Calculated properties

At the DFT (r2SCAN) level, NaVMoO6 (Pc) shows a density of 4.03 g/cm³ and a cohesive energy of 5.41 eV/atom. According to r²SCAN+U, nickel manganese oxide (Ni6MnO7) (No. 166) has a net magnetic moment of 0.00 μB/atom. According to DFT-PBEsol, CaGa3 (Pm-3m) (compare: mixture) has a volume in PBEsol of 19.20 Å³ per atom and a formation energy in PBEsol of -0.335 eV per atom. At the DFT (r2SCAN) level, Ca2EuSiO5 (P4mm) shows a largest atomic moment of 6.65 μB, a magnetisation of 0.76 T and a lead of parallel spins over the best other order of 0.0 meV per magnetic atom. According to DFT (r2SCAN), lanthanum aluminum silicide (LaAlSi) (No. 187) has a density of 4.64 g/cm³, an energy above competing phases of 13 meV/atom, a cohesive energy of 4.80 eV/atom and a states at Fermi level of 0.23 per eV per atom. At the DFT (r2SCAN) level, Rb3K5S4 (P-43m) shows a volume of 35.9 Å³/atom. At the rev-vdW-DF2 level, a 2D slab of ordered InCl0.5Br0.5 (No. 38) (2 layers) shows a cleavage energy of 0.31 J/m2. At the DFT-PBE level, a neutral Ca monovacancy (site 2 of 2) in calcium lanthanum silicide (Ca3LaSi8) (No. 115) (24-atom cell) shows a density of states within about 0.4 eV of the Fermi level of 0.337 states/eV per atom. According to DFT (r2SCAN), the Gd-Mg-Rh compound GdMg5Rh4 (No. 83) has a largest atomic moment of 7.05 μB, a magnetisation of 0.00 T, a size of the spin polarisation at Fermi level of 0.0 % and a lead of parallel spins over the best other order of -3 meV per magnetic atom. According to DFT-PBE, BiO2 (bismuth tetroxide) (No. 15) has a shear modulus of 39 GPa and a Young's modulus of 99 GPa. At the r²SCAN+rVV10 level, Bi2Pb5O4F8 (No. 139) shows a calculated least direct gap of 2.80 eV. In experiments on LiPt (P-6m2), the volume is 13.62 Å³/atom (diffraction). According to DFT (r2SCAN), LiPt (P63/mmc) has a volume of 13.6 Å³/atom.